Calculated properties

monoclinic Zr2GeSiO8 [No. 12]; r²SCAN+rVV10; atomic volume: 10.6 Å³ per atom
YBiS2Se [P2/m]; rVV10; atomic volume: 27.5 Å³ per atom
monoclinic K3Ce2USe6 [No. 12]; r²SCAN+rVV10; atomic volume: 30.9 Å³ per atom
cubic In2Ge2O7; r2SCAN; atomic volume: 10.5 Å³ per atom [experimental value: In2Ge2O7 (C2/m): volume 12.73 Å³/atom (300 K, diffraction)]
C9H13Cl2NO2 [P21]; r²SCAN+rVV10; atomic volume: 9.4 Å³ per atom
monoclinic Cs2BaCaZnSe4 [No. 8]; PET-OMAD-S (machine-learned potential); atomic volume: 35.1 Å³ per atom
orthorhombic La3ZnCdSn2 [No. 44]; TM; atomic volume: 28.7 Å³ per atom
tetragonal TiW2Ni [No. 129]; r2SCAN; atomic volume: 14.6 Å³ per atom
Sr4As2ClBr [P-1], at 6 GPa; r2SCAN; atomic volume: 27.9 Å³ per atom
ZrGaSn [Cmcm]; r2SCAN; atomic volume: 20.6 Å³ per atom
zincblende MgTe; HSE06; atomic volume: 33.8 Å³ per atom [experimental value: MgTe (P63mc): volume 33.00 Å³/atom (diffraction)]
trigonal CsZnBiF6 [No. 149]; HISS; atomic volume: 21.1 Å³ per atom
monoclinic AlInSi2O7 [No. 5]; r²SCAN-L; atomic volume: 10.7 Å³ per atom
C4Cl2F6Te [C2/c]; r²SCAN+D4; atomic volume: 17.1 Å³ per atom
hexagonal Cr3GaC2 [No. 194], +1% [11-20] uniaxial strain; PBEsol; atomic volume: 10.1 Å³ per atom
orthorhombic Cu5CoPd3Pt [No. 25]; MACE-MPA-0 (machine-learned potential); atomic volume: 13.4 Å³ per atom
Pd4Ag5 [C2/m], -0.75% biaxial strain in the (001) plane; EAM (force field); atomic volume: 15.7 Å³ per atom
tetragonal Hf2TiN4 [No. 91]; r2SCAN; atomic volume: 12.4 Å³ per atom
LiRuAlH6 [R3]; HSE06; atomic volume: 9.3 Å³ per atom
monoclinic Bi6MgO7(PO4)2 [No. 5]; r2SCAN; atomic volume: 14.4 Å³ per atom
CuZnF4 [I-4]; r2SCAN; atomic volume: 14.5 Å³ per atom
orthorhombic GaOBr [No. 59]; LDA; atomic volume: 16.9 Å³ per atom
orthorhombic Hg2ZnSe3 [No. 44]; r2SCAN; atomic volume: 27.0 Å³ per atom
tetragonal LiBiPd2O4 [No. 129]; HSE06; atomic volume: 13.2 Å³ per atom [experimental value: volume 13.00 Å³/atom (diffraction)]
monoclinic Ga3Al2Bi3Sb2 [No. 5], (001) plane strained biaxially by +1.6%; PBEsol; atomic volume: 31.1 Å³ per atom
monoclinic ZrTiTe4 [No. 12]; LDA; atomic volume: 27.1 Å³ per atom
CaPtSn [P4/nmm]; r2SCAN; atomic volume: 24.5 Å³ per atom
orthorhombic La2CuAsS5 [No. 36]; r2SCAN; atomic volume: 22.2 Å³ per atom
body-centered cubic V, +0.75% [111] uniaxial strain; r2SCAN; atomic volume: 13.3 Å³ per atom [experimental value: unstrained V (Im-3m): volume 13.86 Å³/atom (diffraction)]
orthorhombic Ge3Si [No. 51], (010) plane strained biaxially by -3%; vdW-DF3-opt2; atomic volume: 21.3 Å³ per atom
Li3Ca2OsO6 [C2/m]; r2SCAN; atomic volume: 11.2 Å³ per atom
trigonal K3C4S [No. 164]; r²SCAN+rVV10; atomic volume: 24.7 Å³ per atom